* alarsite (aluminum arsenate), substitutional fluorine impurity at the oxygen site, 6c site at fractional coordinates (0.11, 0.7, 0.28), growth optimized for forming this defect: r2SCAN with HSE06 band edges midgap formation energy 1.71 eV
* C₁₀H₆ClNO (P2₁/c): r2SCAN+rVV10 shifted to the HSE06 gap long-wavelength refractive index 1.97, optical dielectric constant 3.86, index of refraction n for 589 nm light 2.08, long-wavelength refractive-index anisotropy 0.610, birefringence at 589 nm 0.759, Abbe number 10
* Sb₄TeSe₃Cl₄ (P3m1): r2SCAN+D4 electron effective mass m* 0.27 m0
* AgInW2O8 (C2/c): r²SCAN elastic constant C44 56.4 GPa, elastic constant C55 56.4 GPa, elastic constant C66 29.1 GPa, elastic constant C15 -1.6 GPa, elastic constant C25 -14.4 GPa, elastic constant C35 7.7 GPa
* ScInMnSe₃ (Cmcm): HSE (remark: not the ground state; doubtful: it includes the strain energy of another functional's geometry) formation energy -1.15 eV atom⁻¹
* RuRhPt (Imm2): r²SCAN real part of the dielectric function at 633 nm -33, absorptive part ε_2 of the complex permittivity for 633 nm light 39
* TaMn₂Pt₉ (P4/mmm): r²SCAN computed SOC-corrected band gap 0.00 eV
* C₈N₂F₄ (P2₁2₁2₁): r2SCAN+rVV10 energy above the convex hull 406 meV atom⁻¹, atomization energy per atom 5.67 eV atom⁻¹, D_calc 1.89 g/cm3
* orthorhombic nickel monosilicide (Pnma): r²SCAN formation energy -0.47 eV atom⁻¹; vs measured: formation enthalpy = -20.5 kcal/mol, or -0.444 eV/atom (298 K, listed as formation energy)
* Li6TeO6 (R-3): r²SCAN elastic constant C15 -10.4 GPa
* LaCu₈Al₄ (I4/mmm): r²SCAN elastic constant C11 208 GPa, elastic constant C12 68.5 GPa, elastic constant C13 65.1 GPa, elastic constant C33 196 GPa, elastic constant C44 21.7 GPa, elastic constant C66 41.7 GPa
* BaTaV₂O₈ (P1): r2SCAN+U and HSE06 optical dielectric constant 3.85, ionic contribution to the dielectric constant 21.4, refractive index n 1.96, refractive index anisotropy (Δn) 0.102, below-gap reflectance 0.106, electronic contribution to the polarizability 22.8 Å³ per formula unit
* Mo₃SeCl₇ (P3m1): r2SCAN+U+rVV10 shifted to the HSE06 gap ordinary-ray index of refraction at a wavelength of 589 nm 2.46, real part of the refractive index for E ∥ c at 589 nm 2.29
* Cd₂CoF₆ (P4₂/mnm): r2SCAN+U n-type DOS effective mass 0.48 m0, effective DOS N_c (T = 300 K) 8.3e+18 cm^-3, splitting between the lowest CB and the next like-spin CB 1.39 eV, hole density-of-states effective mass 27 m0, effective valence band density of states (300 K) 3.6e+21 cm^-3, valence-band separation E_v1 − E_v2 within the VBM spin channel 0.00 eV
* Ba₈Rh₂Au (C2/m): r2SCAN+rVV10 Ba 5d PDOS at E_F (states/eV/Ba atom) 0.59, Rh 4d PDOS at E_F (states/eV/Rh atom) 0.11, Au 5d PDOS at E_F (states/eV/Au atom) 0.025
* PbGa₂O₄ (Ama2): r²SCAN (remark: signs depend on the cell's orientation) piezoelectric polarisation per unit strain, e15 -0.35 C m⁻², piezoelectric polarisation per unit strain, e24 -0.39 C m⁻², piezoelectric polarisation per unit strain, e31 -0.44 C m⁻², piezoelectric polarisation per unit strain, e32 -0.27 C m⁻², piezoelectric polarisation per unit strain, e33 0.17 C m⁻²
* melt-quenched amorphous SiAsTeSe (atomic ratio Si:As:Te:Se = 14:38:11:37): HSE (remark: a learned potential made the glass) computed E_gap (excl. tail states) 2.138 eV
* Ag₂BiGaS₄ (I4̄2m): r²SCAN cell volume per atom 24.6 Å^3/atom
* zinc blende gallium arsenide, gallium self-interstitial: r2SCAN with HSE06 band edges (remark: further charges may be stable) (+1/0) donor level below the conduction band 0.01 eV
* Nb4VRh5 (P4/mmm), +1.5% biaxial strain in the (001) plane, other dimensions held: r²SCAN (remark: doubtful) strain energy per atom 10.59 meV atom⁻¹
* Ba₂Ga₅Ge₃ (Ibam): r²SCAN ω_p 4.38 eV, Fermi-surface rms average of v_F 7.61 ×10⁵ m/s, bulk resistivity × electron mean free path 21.0 ×10⁻¹⁶ Ω m², min. plasma freq. 1.83 eV, maximum plasma frequency 5.30 eV, ρλ product along the best axis 14.2 ×10⁻¹⁶ Ω m²
* CaLa₂YRh (P4/mmm): r²SCAN formation energy -0.31 eV atom⁻¹
* Ba₃Ga₂NbO₉ (P3̄m1): r²SCAN g(E_F) 0.21 per eV per atom
* TlMn₃(CO₃)₄ (R32): HSE largest sphere-integrated Mn moment magnitude 4.23 μ_B, largest sphere-integrated Tl moment magnitude 0.25 μ_B
* NiGaSn (F4̄3m): r²SCAN ħΩ_p 7.4 eV, root-mean-square Fermi velocity 1.07 ×10⁶ m/s, total DOS at the Fermi level (both spins) 0.31 per eV per atom, total e–ph coupling constant 0.34, transport EPC parameter 0.34, phonon energy at which the cumulative transport electron-phonon coupling reaches half its total 17 meV
* Nb₇B₆C₃ (Cmmm): r²SCAN cell volume per atom 10.6 Å^3/atom; vs measured: volume = 10.53 Å³/atom (diffraction)
* Ag₃F₄ (I4̄2d): HSE largest sphere-integrated Ag moment magnitude 0.58 μ_B
* Cu₂GaAlOSe₃ (P1): SevenNet-0 (machine-learned potential) frequency of the lowest Γ-point optical mode (negative values denote imaginary frequencies) 38.77 cm^-1
* Ru₅Ni₂(112̄0) surface (R3̄m), 4.0 Å slab: r²SCAN work function Φ 4.35 eV
* Cs₂Tl₃Br₅ (C2/m): r2SCAN+rVV10 (remark: has imaginary modes; without LO-TO splitting) ω_max(Γ) 103 cm^-1
* MnFeIn₂O₆ (Ibca): r2SCAN+U bulk modulus B_0 172 GPa
* NiAs-type chromium monotelluride(0001) surface, a half-occupied layer of Te termination above Cr: r²SCAN surface relaxation Δz of the outer Te atoms (relative to the slab center, outward positive) -0.10 Å